Compound  Space group  System  Theory  Remark  Result  measured
messelite Ca₂Fe(PO₄)₂·2H₂O  -  -  r²SCAN+U  -  Néel temperature T_N 1.5 K; magnetic transition temperature (MFA) 6.9 K; paramagnetic Curie temperature θ_p -6.6 K; energy span of the magnon dispersion 0.92 meV; maximum magnon velocity 0.73 km s⁻¹; minimum magnon velocity v_min 0.06 km s⁻¹  -
La2NiO2  I4/mmm  -  hybrid DFT (HSE06)  -  lowest q = 0 optical phonon frequency ν_opt (minus sign if imaginary) 78.25 cm-1  -
orthorhombic GdNiO₃ (121) surface  -  outermost layer O, subsurface 4 O and Gd  DFT (r2SCAN)  -  directionally averaged tensile surface stress 0.6 N/m  -
Mg₃Si₂O₅(OH)₄  #157  for T = 300 K  r²SCAN+rVV10  -  50% thermal conductivity accumulation frequency at 100 nm grain size 122 cm-1; 90% thermal conductivity accumulation frequency at 100 nm grain size 269 cm-1  -
chalcopyrite AgAlSe₂  -  interstitial silver (Agᵢ), defect formation energy minimized over growth conditions  r²SCAN with HSE06 band edges  -  midgap formation energy 1.13 eV  -
La2(SeO3)3  Pnma  F on O's site, site 4c at 0.16 0.25 0.07, in the growth that favours it most  r²SCAN with HSE06 band edges  -  defect formation energy ΔH_D,q (q = +1, E_F = E_V) -0.93 eV; defect formation energy ΔH_D,q (q = 0, E_F = E_V) 1.11 eV; defect formation energy ΔH_D,q (q = -1, E_F = E_V) 3.62 eV  -
CrCl3  C2/m  -  revPBE  it relaxed far from the starting structure  lattice parameter a 6.158 Å; b 10.666 Å; c-axis length 8.199 Å; beta 104.36 deg  a = 5.967, b = 10.332, c = 6.131 Å (single crystal, 293 K, single-crystal X-ray diffraction, on the paper's own axes)
ScAgSn  #189  -  DFT (r2SCAN)  -  principal EFG component V_zz at the Sc site 1.48 ×10²¹ V/m²; asymmetry parameter η of the Sc EFG tensor 0.77; magnitude of e²qQ/h at the Sc site 7.89 MHz; highest nuclear quadrupole resonance frequency of scandium 1.58 MHz; principal EFG component V_zz at the Ag site -0.51 ×10²¹ V/m²; asymmetry parameter η of the Ag EFG tensor 0.52  -
Hf2MnAl  P4/mmm  -  DFT (r2SCAN)  -  net magnetic moment μ 0.00 Bohr magnetons per atom  -
La₂SnSe₅ (100) surface  #55  d_slab = 4.0 Å  DFT (r2SCAN)  -  surface ionization energy 6.19 eV  -
Lu2Ni12As7  P-6  -  DFT (r2SCAN)  -  plasma energy ħω_p 1.94 eV; Fermi-surface rms average of v_F 1.89 ×10⁵ m/s; interconnect figure of merit ρλ 27.7 ×10⁻¹⁶ Ω m²; lowest plasma frequency ω_p 1.26 eV; ω_p,max 2.86 eV; best-axis ρλ 14.4 ×10⁻¹⁶ Ω m²  -
Mn₄GaC  #97  -  DFT (r2SCAN)  not the ground state; doubtful  lowest q = 0 optical phonon frequency ν_opt (minus sign if imaginary) -101.1 cm-1  -